DFT results

* rhombohedral Ga2Al3NP4 (R3m, rhombohedral): B1WC theoretical Eg 1.17 eV
* trigonal ZrSeS (P3m1, trigonal), geometry: r2SCAN-rVV10: an optimally tuned hybrid with spin-orbit coupling theoretical Eg 1.34 eV [experimental value: ZrSeS (P-3m1): band gap = 1.46 eV (single crystal, n-type, approximate)]
* trigonal MgZn3Se2Te2 (P3m1, trigonal), with the lattice vectors of CdZn3Se2Te2: HSE theoretical Eg 1.40 eV
* hexagonal Zr4GaCdC2 (P-6m2, hexagonal): HSE theoretical Eg 0.00 eV
* monoclinic (NH4)3Ga2(PO4)3 (C2/c, monoclinic): HSE theoretical Eg 6.24 eV
* cubic Tl5FeCl8 (F-43m, cubic): HSE theoretical Eg 2.23 eV
* thortveitite-type cadmium pyrovanadate: HSE theoretical Eg 4.10 eV
* tetragonal V2RhPt (P4/mmm, tetragonal): GW (G0W0 from PBE) theoretical Eg 0.00 eV
* CsGe3As3 (Pnma): DD-r²SCANH with spin-orbit coupling theoretical Eg 1.49 eV
* Gd2NiO4 (I4/mmm): HSE theoretical Eg 2.73 eV
* tetragonal La2YMg5 (I4/mmm, tetragonal): r²SCAN theoretical Eg 0.00 eV
* monoclinic K2RbSc3S6 (Cm, monoclinic): HSE theoretical Eg 2.92 eV
* rhombohedral MgZrN2 (R-3m, rhombohedral), +1% biaxial strain parallel to (0001): HSE theoretical Eg 2.07 eV
* C6H9Cl3O3 (P21): HSE theoretical Eg 6.23 eV
* Sr3TeO6 (P21/c): HSE theoretical Eg 5.15 eV
* tetragonal MgCdI4 (I-4, tetragonal): HSE theoretical Eg 3.80 eV
* monoclinic BaPbAl4O8 (Pm, monoclinic): DD-RSH-CAM with spin-orbit coupling theoretical Eg 6.53 eV
* GaB2N2P (I-4m2): GGA-PBEsol theoretical Eg 0.77 eV
* tetragonal Sc2AsN (P4/mmm, tetragonal): HSE theoretical Eg 0.00 eV
* monoclinic dilead trioxide (Pb2O3) (P21/c, monoclinic): DD-RSH-CAM theoretical Eg 2.38 eV
* orthorhombic RbNaAu2Se2 (Amm2, orthorhombic): r²SCAN+rVV10 theoretical Eg 1.86 eV
* hexagonal BaLa5In3 (P-62m, hexagonal): r²SCAN theoretical Eg 0.00 eV
* weberite-type calcium pyroantimonate: DD-r²SCANH with spin-orbit coupling theoretical Eg 5.13 eV [experimental value: optical gap = 4.5 eV (from a Tauc plot, at an unstated temperature, by diffuse reflectance, on a powder)]
* orthorhombic HfNi5 (Cmmm, orthorhombic): PBEsol+SOC theoretical Eg 0.00 eV
* cubic LiAu2Ge (Fm-3m, cubic): r²SCAN theoretical Eg 0.00 eV
* triclinic C28H26N4NiS4 (P-1, triclinic): r²SCAN+rVV10 theoretical Eg 1.87 eV
* triclinic PbInTiI6 (P1, triclinic): r²SCAN+U+rVV10 theoretical Eg 1.33 eV
* tetragonal C3S (Ca3SiO5) (P4/nmm, tetragonal): r²SCAN theoretical Eg 4.36 eV
* Cd2HgTe3 (Cmc21): rev-vdW-DF2 (remark: doubtful: the gap is so narrow that the bands may be crossed or inverted) theoretical Eg 0.10 eV
* BiCoO4 (I41md): r²SCAN+U theoretical Eg 0.54 eV
* monoclinic ScTi5N4 (C2/m, monoclinic): r²SCAN theoretical Eg 0.00 eV
* monoclinic europium(II) thiocyanate (Eu(SCN)2) (C2/c, monoclinic): HSE theoretical Eg 2.91 eV